Calculated properties

Task: estimate the r²SCAN result for Pu5AgHg2 (I4/mmm).
Answer: volume 26 Å^3/atom

Task: estimate the MEAM (force field) result for palladium (+0.75% biaxial strain parallel to (111)).
Answer: volume 15 Å^3/atom
As measured, unstrained Pd (Fm-3m) has a volume of 14.71 Å³/atom (diffraction).

Task: estimate the r²SCAN+D3(BJ) result for Al$_{6}$Se$_{5}$S (P3m1) (at a pressure of 1.5 GPa).
Answer: volume 23 Å^3/atom

Q: What does r²SCAN+rVV10 give for pyrite-type ruthenium ditelluride (nonmagnetic calculation)?
A: The volume is 22 Å^3/atom.
In the lab, RuTe2 (Pa-3) shows a volume of 21.75 Å³/atom (diffraction).

Q: What does r²SCAN+rVV10 give for Cu4(SO4)Se (P4/nbm)?
A: The volume is 14 Å^3/atom.

Q: What does HSE06 give for Cu$_{2}$CdCl$_{4}$ (I$\bar{4}$2m)?
A: The volume is 25 Å^3/atom.

Q: What does r²SCAN give for Pu$_{2}$Sn (P6$_{3}$/mmc)?
A: The volume is 28 Å^3/atom.

Q: What does PET-MAD-S 1.6+D3(BJ) (machine-learned potential) give for Mo$_{3}$S$_{2}$Te$_{4}$ (P3m1) (at a pressure of 4.5 GPa)?
A: The volume is 21 Å^3/atom.

Task: estimate the r²SCAN+U result for Ba$_{2}$MnMoO$_{6}$ (R$\bar{3}$m).
Answer: volume 14 Å^3/atom
Measurements on Ba2MnMoO6 (Fm-3m) find a volume of 13.62 Å³/atom (diffraction).

Task: estimate the HSE06 result for NaLiScSbS$_{4}$ (P2/m).
Answer: volume 20 Å^3/atom

Task: estimate the r²SCAN result for Rh$_{4}$Zn (I4/m).
Answer: volume 14 Å^3/atom

Q: What does r²SCAN give for RhPd2 (Immm)?
A: The volume is 15 Å^3/atom.

Q: What does GGA-PBEsol give for cubic zinc(II) sulfide?
A: The volume is 19 Å^3/atom.
Experiment gives it a volume of 19.78 Å³/atom (diffraction).

Q: What does GGA-PBEsol give for BeNaAgSiSe$_{4}$ (I$\bar{4}$) (I$\bar{4}$ configuration, 33% heteroatomic pairs)?
A: The volume is 23 Å^3/atom.

Task: estimate the PET-OMAD-S (machine-learned potential) result for In$_{4}$AlP$_{4}$As (I$\bar{4}$m2) (at a pressure of 1 GPa).
Answer: volume 24 Å^3/atom

Task: estimate the r²SCAN result for Zr$_{3}$Rh$_{4}$Si$_{4}$ (Immm).
Answer: volume 16 Å^3/atom

Task: estimate the r²SCAN result for PtAg$_{6}$Au$_{8}$ (R$\bar{3}$).
Answer: volume 18 Å^3/atom

Task: estimate the r²SCAN result for Ni$_{4}$ZnSi (C2/m).
Answer: volume 11 Å^3/atom

Q: What does r²SCAN give for Rb$_{2}$CuVO$_{4}$ (P$\bar{4}$)?
A: The volume is 19 Å^3/atom.

Q: What does LDA give for Ti$_{2}$IrSi$_{2}$ (Immm)?
A: The volume is 14 Å^3/atom.

Q: What does rVV10 give for In$_{2}$GaTeSe$_{2}$ (P3m1) (+1.6% axial strain in the [11$\bar{2}$0] direction)?
A: The volume is 31 Å^3/atom.

Q: What does r²SCAN give for Ti$_{6}$VMn$_{2}$ (C2/m)?
A: The volume is 16 Å^3/atom.

Task: estimate the r²SCAN result for Nb$_{3}$W$_{5}$ (Im$\bar{3}$m).
Answer: volume 17 Å^3/atom

Task: estimate the PET-OMat-S (machine-learned potential) result for Fe$_{2}$PtNi$_{3}$ (P4/mmm).
Answer: volume 12 Å^3/atom

Task: estimate the r²SCAN result for Li$_{3}$Hg (Pm$\bar{3}$m).
Answer: volume 18 Å^3/atom
When Li3Hg (Fm-3m) is measured, the volume is 17.65 Å³/atom (diffraction).

Q: What does PBEsol+D3 give for SiSSe (Ima2) (+2% biaxial strain in the (010) plane) (remark: doubtful: it relaxed to a cell whose proportions differ from the given one's by over 8%)?
A: The volume is 25 Å^3/atom.

Q: What does r²SCAN+rVV10 give for CsCaDyBr$_{6}$ (P$\bar{3}$1c)?
A: The volume is 40 Å^3/atom.

Task: estimate the r²SCAN result for SrAlO(BO$_{3}$) (Pccn).
Answer: volume 13 Å^3/atom

Q: What does PET-MAD-S 1.6 (machine-learned potential) give for LiZrIrSi (F$\bar{4}$3m)?
A: The volume is 15 Å^3/atom.

Task: estimate the r²SCAN result for BaIn$_{11}$ (I4$_{1}$/amd).
Answer: volume 29 Å^3/atom

Task: estimate the r²SCAN+U result for FeSe$_{3}$O$_{9}$ (Cc).
Answer: volume 15 Å^3/atom

Q: What does r²SCAN give for La$_{2}$YAu$_{3}$ (Cmmm)?
A: The volume is 25 Å^3/atom.